DFT results

At the r²SCAN+U level, PuBi6O12 [P-1] shows an opposite-spin valence band edge below the VBM of 0.14 eV and an energy of the other spin channel's band edge above the conduction band minimum of 0.74 eV. Experimentally, ReFeMn2O6 (P21/c) has a saturation moment per atom of 0.5 μB (magnetisation). According to r²SCAN+U, double perovskite ReFeMn2O6 has a magnetization M of 0.00 μ_B/atom. According to r²SCAN, ScCeGe [I4/mmm] has an average volume per atom of 25.2 Å^3/atom. According to r²SCAN+rVV10 with HSE06 band edges, Pnnm In4Te3(010) on F-43m AlSb(110) has a valence-band edge of the film above that of the substrate of 0.43 eV and a conduction-band edge of the film above that of the substrate of -0.66 eV. According to r²SCAN+rVV10, ZrTm2Rb2S6 [C2/m] (remark: 4f levels left out) has an energy above the convex hull of 0.0 meV atom⁻¹ and a density ρ of 4.38 g/cm³. At the r²SCAN level, GaZnScY [F-43m] shows a σ_abs/V for a small spherical nanoparticle in water at λ = 400–700 nm of 13 μm²/μm³ and a σ_abs/V for a small spherical nanoparticle in water at λ = 700–1350 nm of 3.5 μm²/μm³. According to r²SCAN+rVV10, UDy3Rb3S8 [R-3m] (remark: 4f levels left out) has an energy above the convex hull of 10 meV atom⁻¹, a density ρ of 4.79 g/cm³, a net moment of the non-4f electrons of 0.00 μB per formula unit and a formation energy E_f calculated with spin–orbit coupling (SOC) of -2.081 eV atom⁻¹. At the r²SCAN level, Ru3VTi2 [P4/mmm] shows an average volume per atom of 14.1 Å^3/atom. According to PBEsol, YScCu2O2Se2 [P4mm] has an average volume per atom of 15.1 Å^3/atom. According to PBEsol, V_Ca⁰ in Ni4CaSb2 [P42/mnm] (relative to the pure elements, supercell of 28 atoms) has a formation energy E_f of 2.14 eV. According to r²SCAN, PtNi3Y2Ge4 [P-4m2] has a plasma frequency of 4.75 eV, a square root of the mean-square Fermi velocity of 5.84 ×10⁵ m/s, a product of resistivity and mean free path of 13.5 ×10⁻¹⁶ Ω m², a smallest intraband plasma frequency of 4.17 eV, a highest plasma frequency ωp in any direction of 5.02 eV and a product of resistivity and electron mean free path along the most favourable axis of 11.8 ×10⁻¹⁶ Ω m². At the HSE06 level, RbInSe [Cmcm] (+1% uniaxial strain along [010]) shows a computed smallest direct gap of 0.394 eV, a ΔE vs. the undeformed cell of 0.490 meV atom⁻¹ and a stress along the uniaxial loading direction (positive for tension) of 0.378 GPa. According to HSE06, FeCuO3 [R-3] has a max. atomic moment of 3.90 Bohr magnetons and a μ0M of 0.72 T. At the SevenNet-0 (machine-learned potential) level, AlZnLa [Imm2] ((001) biaxial strain, ε = -1%) (remark: without LO-TO splitting) shows a highest phonon wavenumber at q = 0 (without LO–TO splitting) of 224 1/cm. According to r²SCAN+rVV10, AcCeTl2S4 [P2/m] has a m(Ce) of 1.00 Bohr magnetons. According to HSE06, free holes in rhombohedral ZnPrPO has a S (300 K, doping 1e+18 cm⁻³) of 524 uV/K, a S (300 K, doping 1e+19 cm⁻³) of 327 uV/K, a S (300 K, doping 1e+20 cm⁻³) of 142 uV/K and a S (300 K, doping 1e+21 cm⁻³) of 22 uV/K. At the r²SCAN level, GdNdLi2F8 [I-4] shows a net magnetic moment excluding Nd 4f moments of 7 μB per formula unit and a magnetization μ0M (Nd-4f moments not included) of 0.53 T. At the HSE06 level, Ga2Ca3N4 [C2/c] shows an E_f of -0.76 eV atom⁻¹. At the HSE06 level, V_Ba⁰ in Sn4Au3Ba2As [P-4m2] (30-atom supercell) shows a DOS near EF (about ±0.4 eV) of 0.385 states/eV per atom. According to r²SCAN, Zr6C2NS3 [C2/m] has a number of 3p electrons per sulfur atom in filled states of 4.7 and an occupied S 3p band centre relative to EF of -5.37 eV. According to r²SCAN, MgAg2SiS4 [I-42m] has a Bader volume averaged over Ag sites of 22.1 Å³, a Bader volume averaged over Mg sites of 6.6 Å³, a Bader volume averaged over Si sites of 5.9 Å³ and a Bader volume averaged over S sites of 29.2 Å³. At the r²SCAN with HSE06 band edges level, Li on Sr's site in Sr2GaNbO6 [I4/m] (in the growth that favours it most) (remark: further charges may be stable) shows a formation energy for EF in the middle of the band gap of 0.86 eV. At the HSE06 level, MgB2GeO6 [R-3] (at 2 GPa) shows a computed E_gap of 6.72 eV. According to HSE06, V_Se in ZrInCuSe3 [Cmcm] (8f (0, 0.37, 0.05)) (remark: further charges may be stable) has a charge-state transition level (2+/0) referenced to the VBM of 0.56 eV and a charge-state transition level (2+/0) under the CBM of 0.23 eV. At the HSE06+SOC level, As2Se2S [R3m] shows an intrinsic thermopower at 600 K of -240 uV/K and an intrinsic thermopower at 900 K of -171 uV/K. According to r²SCAN+rVV10, C4H12N6 [P21/c] has a Bader volume averaged over C sites of 6.7 Å³, a Bader volume averaged over H sites of 5.4 Å³ and a Bader volume averaged over N sites of 11.9 Å³. According to r²SCAN, Sc3Ag3YNaS8 [R-3m] has an E_f of -1.57 eV atom⁻¹. According to r²SCAN, AlInNa2Te4 [I-4] has a θD from elastic constants of 134.7 K. At the r²SCAN+U level, In2CrF6 [P-1] shows a TN of 2.7 K, a mean-field critical temperature of 4.8 K, a Curie-Weiss temperature θCW of -2.8 K, a width of the magnon spectrum of 0.84 meV, a maximum magnon velocity of 0.47 km/s and a minimum spin-wave velocity of 0.08 km/s. At the rMS-RPBEl level, Mn2Co3Si [P63/mmc] shows an E_f of -0.25 eV atom⁻¹. At the r²SCAN level, Hf4Ca3SrO12 [Pm] shows a Vzz at the Sr nucleus of -4.46 ×10²¹ V/m², a ηQ(Sr) of 0.38, a magnitude of e²qQ/h at the Sr site of 32.9 MHz and a position of the highest-frequency peak in the strontium NQR spectrum of 5.41 MHz. According to r²SCAN, Nb2AgF11 [Ibam] has a me*[100] of 4.2 m0, a me*[010] of 8.6 m0 and an electron effective mass along c of 16 m0.